DFT results

revTPSS run on LiVPO5 in C2/m (remark: doubtful: it includes the strain energy of another functional's geometry) finished: E_form = -2.3 eV per atom
N12 run on MgTa₂O₆ in C2/m (remark: doubtful: the cells may differ in a second way, such as a distortion that only some of them made, so their differences needn't come from the stated change) finished: computed E_g^dir = 4.476 eV; vs experiment: MgTa2O6 (P42/mnm): band gap 4.28 eV (absorption edge in optical transmission)
r2SCAN+rVV10 run on K₃Y₂PaS₆ in C2/m finished: max. atomic-sphere spin moment m_s = 1.07 μ_B
r2SCAN with HSE06 band edges run on LiNbO3-type MgTiO₃ in R3c, Ti-on-Mg antisite (TiMg) finished: zero-phonon line energy E_ZPL for capture of a hole by the defect with charge +1 = 3.84 eV, Franck-Condon shift d_FC for capture of a hole by a center of charge +1 = 0.65 eV, average phonon energy for hole capture in charge state +1 = 81 meV, HR factor S, lower limit (h⁺ capture, charge state +1) = 8.0, ΔE_b (classical, nonradiative hole capture, q = +1) = 3.89 eV, emission peak energy for radiative hole capture in charge state +1 = 3.19 eV
r2SCAN + spin-orbit coupling run on half-Heusler HoPdBi (remark: The undoped crystal's own electrons and holes change the coefficient by 10 μV/K or more up to 10¹⁹ per cm³ at 300 K, up to 10²⁰ at 600 K and up to 10²⁰ at 900 K, and the second set's often at heavier doping and lower temperature too. Those values, of which some even have their sign reversed, hang on the gap, and on giving electrons and holes the same relaxation time. In the DFT code and without spin-orbit coupling, HSE06 gives these bands a gap of 0.15 eV) finished: intrinsic carrier density at 300 K = 5.3e+18 cm^-3, intrinsic carrier density at 600 K = 2.6e+19 cm^-3, intrinsic carrier density at 900 K = 5.9e+19 cm^-3
r2SCAN+U shifted to the HSE06 gap run on Ag₂Co₃F₈ in C2/m finished: optical absorption edge at 1 μm⁻¹ (direct transitions only) = 4.31 eV, computed energy difference ΔE (absorption onset minus band gap) = 1.14 eV, optical absorption edge at 10 μm⁻¹ (direct transitions only) = 5.55 eV, direct absorption coefficient at 589 nm = 0.00 per μm, limiting efficiency of a 0.5-micrometre-thick solar cell based on the direct absorption spectrum = 0.3 %
r2SCAN + spin-orbit coupling run on AgCuZnSiTe₄ in I-4, conduction-band electrons (remark: The undoped crystal's own electrons and holes change the coefficient by 10 μV/K or more up to 10¹⁸ per cm³ at 600 K and up to 10¹⁹ at 900 K, and the second set's often at heavier doping and lower temperature too. Those values hang on the gap, and on giving electrons and holes the same relaxation time. r2SCAN usually makes a gap too narrow. HSE06 gives these bands a gap of 0.79 eV) finished: max. power factor/τ (T = 300 K) = 5.1 ×10¹⁰ W/(m K² s), max. power factor/τ (T = 600 K) = 16 ×10¹⁰ W/(m K² s), max. power factor/τ (T = 900 K) = 29 ×10¹⁰ W/(m K² s)
r²SCAN run on LaNiP2 in I-4m2 finished: n(La 5d) per atom summed over filled states = 2.2, n(La 4f) per atom summed over filled states = 0.2, normalized first moment of the occupied La 4f projected density of states about E_F = -1.86 eV, n(Ni 3d) per atom summed over filled states = 8.8, normalized first moment of the occupied Ni 3d projected density of states about E_F = -1.97 eV, n(P 3p) per atom summed over filled states = 3.6
r2SCAN+rVV10 run on SrCdS₂ in R-3m, (10-17)-oriented surface finished: specific surface energy = 0.7 J/m^2
r2SCAN with HSE06 band edges run on BaAl₄O₇ in Pmn2₁, F at the O position (FO), 4b (0.13 0.73 0.83), allowed μ_i giving the lowest defect E_form finished: ΔE_f(q = +1) with the Fermi energy at the VBM = -3.63 eV, ΔE_f(q = -1) with the Fermi energy at the VBM = 7.00 eV
GGA-PBEsol run on Si₃Ge₂Sn in I-4m2 finished: elastic stiffness c44 = 55.56 GPa, Poisson's ratio (Hill) = 0.246, calculated Vickers hardness (empirical relation) = 6.832 GPa, longitudinal sound speed in the polycrystalline material = 5.653 km/s, speed of sound (shear waves, polycrystal) = 3.282 km/s, θ_D from elastic constants = 381.6 K
r²SCAN run on Cu2Be3B in R-3m finished: mass density = 5.48 g cm⁻³, atomization energy per atom = 4.25 eV per atom, Fermi-level density of states = 0.154 per eV per atom